Simulation summary

1. BaSrZnWO6 (I-4): HSE06 calculated E_gap 4.64 eV; vs experiment: BaSrZnWO6 (Fm-3m): band gap 3.5 eV (powder, 295 K, diffuse reflectance)
2. silver subfluoride (Ag2F) (P-3m1): AM05 calculated E_gap 0.00 eV; vs experiment: band gap 0 eV (a metal, no gap)
3. N2S3O (Cc): HSE06 calculated E_gap 3.07 eV
4. β-GeTe: HSE06 calculated E_gap 0.42 eV; vs experiment: GeTe (distorted rock salt, R3m): band gap 0.6 eV
5. PbPt(CN)4 (P2/c): HSE06 calculated E_gap 2.42 eV
6. HgTaOF4 (P-1): r²SCAN+rVV10 calculated E_gap 3.02 eV
7. gamma-Na2BeF4 (Pnma): HSE06 calculated E_gap 9.26 eV
8. cubic PbTiO3 (Pm-3m): HSEsol calculated E_gap 2.71 eV